DFT results

## Y2NiSb4 in P-4m2
r2SCAN+rVV10 results
absorptive part of the interband relative permittivity at 0.5 eV: 98
absorptive part of the interband relative permittivity at 0.75 eV: 48
absorptive part of the interband relative permittivity at 1 eV: 27
absorptive part of the interband relative permittivity at 1.25 eV: 18
absorptive part of the interband relative permittivity at 1.5 eV: 15
absorptive part of the interband relative permittivity at 2 eV: 8.5

## ordered Sr0.5Ca0.5F2 in R-3m, No. 166
DFT (r2SCAN) results
nearest-neighbour bond length d(Ca–F): 2.34 angstrom
nearest-neighbour bond length d(Sr–F): 2.47 angstrom

## η-Sn4Au in Ccce, No. 68
SevenNet-l3i5 (machine-learned potential) results
volume per atom: 26.3 Å³/atom
experimental value: Sn4Au (Aea2): volume 24.84 Å³/atom (diffraction)

## CdAg3Na3Br8 in R-3m, No. 166
r2SCAN+rVV10 results
principal EFG component Vzz at the Na site: -0.077 ×10²¹ V/m²
quadrupole asymmetry parameter for sodium: 0.67
Na NQCC (absolute value): 0.192 MHz
max. NQR freq. (Na): 0.103 MHz
principal EFG component Vzz at the Ag site: 0.51 ×10²¹ V/m²
quadrupole asymmetry parameter for silver: 0.46

## wadsleyite (dimagnesium silicate) in Imma, No. 74
DFT (r2SCAN) results
elastic shear modulus: 115 GPa
Young's modulus of elasticity: 283 GPa
experimental value: shear modulus 114 GPa (wadsleyite); Mg2SiO4 (orthorhombic, Pnma): Young's modulus 201 GPa (polycrystal, 293 K)

## InGeTe in R-3m
optB86b-vdW results
calculated electronic band gap: 0.00 eV

## uranium diantimonide (USb2) in P4/nmm, No. 129
r2SCAN+rVV10 results
(ρλ)_max (worst transport axis): 99.0 ×10⁻¹⁶ Ω m²

## BiNiSc2 in Amm2, No. 38
DFT (PBEsol) results
volume per atom: 20.5 Å³/atom